With r2SCAN, we obtain for Na2ThPuN4 (P2/m, monoclinic) a net moment of 0.00 μB per atom.
Calculations on MnSb (Pmma) with r2SCAN yield a net moment of 0.00 μB per atom. In the lab, MnSb (P63/mmc) shows a saturation moment per atom of 1.75 μB.
With r2SCAN, we obtain for Co6BSi2 (P-62m, hexagonal) a net moment of 0.78 μB per atom.
With HSEsol, we obtain for rutile nickel fluoride (P4_2/mnm, tetragonal) a net moment of 0.00 μB per atom.
With HSE06, we obtain for Co3PtNi2 (P2/m, monoclinic) (uniaxial strain ε = +2.25% along [010]) a net moment of 1.36 μB per atom.
With r2SCAN, we obtain for K2LaMoO5 (Pnma, orthorhombic) a net moment of 0.00 μB per atom.
With optB86b-vdW, we obtain for Ga4SnSb2Se (I-42m, tetragonal) a net moment of 0.00 μB per atom.
Calculations on CoNbS2 (P2_1/c, monoclinic) with r2SCAN yield a net moment of 0.00 μB per atom.
With vdW-DF-cx, we obtain for Cr3Ir (Pm-3n, cubic) (remark: in its own antiferromagnetic order) a net moment of 0.00 μB per atom.
Calculations on Sc2Fe2Al (Immm) with r2SCAN yield a net moment of 0.58 μB per atom.
With r²SCAN+rVV10, we obtain for molybdenum trisulfide (Ama2, orthorhombic) a net moment of 0.00 μB per atom.
With r2SCAN, we obtain for GdYbS3 (Cmcm, orthorhombic) a net moment of 0.00 μB per atom.
Calculations on Ag3SbSe4 (Pmn21) with r²SCAN+rVV10 yield a net moment of 0.00 μB per atom.
Calculations on Cs3FeF6 (Fm-3m, cubic) with r²SCAN+U yield a net moment of 0.00 μB per atom.
With r²SCAN+U, we obtain for Mn7F16 (R-3, rhombohedral) a net moment of 0.00 μB per atom.
With r²SCAN+SOC, we obtain for Fe2O (P-3m1) a net moment of 2.27 μB per atom.
With r2SCAN, we obtain for Bi3Os3O11 (Pn-3, cubic) (remark: the magnetic order is undecided) a net moment of 0.04 μB per atom.
With r2SCAN, we obtain for K3AmSi2O7 (Cmcm, orthorhombic) a net moment of 0.46 μB per atom.
Calculations on MnO (Pca21) with r²SCAN+U yield a net moment of 0.00 μB per atom.
Calculations on Na2LuF6 (P1, triclinic) with r2SCAN yield a net moment of 0.00 μB per atom.
Calculations on Hf4FeZn3 (P4/mmm, tetragonal) (FM spin arrangement) with HSE12s yield a net moment of 0.25 μB per atom.
With r²SCAN+U, we obtain for spessartine garnet Mn3Al2Si3O12 a net moment of 0.00 μB per atom.
Calculations on Ba5Hg2C (I4/mmm) with r2SCAN (remark: the magnetic order is undecided) yield a net moment of 0.00 μB per atom.
Calculations on TlBiO3 (R3c, rhombohedral) with rev-vdW-DF2 yield a net moment of 0.00 μB per atom.